DFT results

Mg3Ag4Zn (I4/mmm) was studied in r²SCAN, where its B0 equals 78 GPa.
In the lab, ZnCO3 (R-3c) at ambient pressure shows a bulk modulus of 124 GPa (compression equation of state). Within GGA-PBEsol, smithsonite (ZnCO3) (R-3c) (at 5 GPa) is found to have a B0 of 156 GPa.
InAu2Sb (P-6m2) was studied in GGA-PBEsol, where its B0 equals 96 GPa.
Ti7In2B10 (P-6m2) was studied in GGA-PBE, where its B0 equals 183 GPa.
Within r²SCAN, HfAg2Cd (Fm-3m) is found to have a B0 of 119 GPa.
SnGe4Si (I-4m2) was studied in PET-OMAD-S (machine-learned potential), where its B0 equals 61 GPa.
In the lab, TiO2 (Pbcn) shows a bulk modulus of 206 GPa (quasi-hydrostatic compression in a laser-heated diamond anvil cell). Within PET-OMat-S (machine-learned potential), TiO2-II (Pbcn) is found to have a B0 of 200 GPa.
Within BLYP+D3(BJ), B1 MgTe is found to have a B0 of 56 GPa.
Within GGA-PBEsol, Ta2WCN2 (P-6m2) is found to have a B0 of 355 GPa.
CoVO3 (P-1) was studied in r2SCAN+U, where its B0 equals 186 GPa.
Within r²SCAN, ZrRuSi (P-62m) is found to have a B0 of 203 GPa.
Mg3Nb6O11 (P-3m1) was studied in GGA-PBE, where its B0 equals 182 GPa.
Within GGA-PBEsol, AlBAs2 (P-4m2) (uniaxial strain ∥ [100]: -0.5%) is found to have a B0 of 97 GPa.
Sc2AlN3 (P3m1) was studied in GGA-PBEsol, where its B0 equals 159 GPa.
Within GGA-PBE, Nb3V3Sn2 (R32) is found to have a B0 of 159 GPa.
Within r²SCAN, KInBr3 (P-3) is found to have a B0 of 14 GPa.
When CdTe (zincblende, F-43m) is measured, the bulk modulus is 42 GPa (powder, high-pressure XRD). CdTe (-1.2% (001) biaxial strain) was studied in GGA-PBEsol, where its B0 equals 43 GPa.
Ba2NBr (C2/m) was studied in PET-OMAD-S (machine-learned potential), where its B0 equals 38 GPa.
Within PET-OMAD-S (machine-learned potential), TaMoN (P4/nmm) is found to have a B0 of 307 GPa.
When Si3N4 (Fd-3m) is measured, the bulk modulus is 308 GPa (cubic spinel (gamma), powder, quoted from earlier experiment). γ-Si3N4 (Fd-3m) was studied in GGA-PBE, where its B0 equals 293 GPa.
Cr2AlSi3 (C2) (spin-restricted) was studied in r²SCAN, where its B0 equals 195 GPa.
GeSiO4 (I-4) was studied in PET-OMAD-S (machine-learned potential), where its B0 equals 26 GPa.
VO (Pm-3m) was studied in GGA-PBEsol, where its B0 equals 283 GPa.
La6Pb2CN (Fm-3m) was studied in r²SCAN, where its B0 equals 68 GPa.
Within r²SCAN, brownmillerite-type Ca2Al2O5 is found to have a B0 of 155 GPa.
Within r²SCAN, Ca3PbSn2 (P4/mmm) is found to have a B0 of 42 GPa.
Within r²SCAN, Y2Se3 (Pnma) (spin-restricted) is found to have a B0 of 71 GPa.
Within r2SCAN+rVV10, K2MgNi3O8 (C2/m) is found to have a B0 of 94 GPa.
Within GGA-PBE, V4MoBC4 (Cmcm) (spin-restricted) is found to have a B0 of 299 GPa.
When NaBr (Fm-3m) is measured, the bulk modulus is 19.4 GPa (single crystal, 298 K, from single-crystal elastic constants). B1 NaBr was studied in GGA-PBEsol, where its B0 equals 22 GPa.
Within GGA-PBEsol, TiTaCu2 (P-6m2) is found to have a B0 of 150 GPa.
Within SevenNet-0 (machine-learned potential), Ag4GeCS6 (Cm) is found to have a B0 of 11 GPa.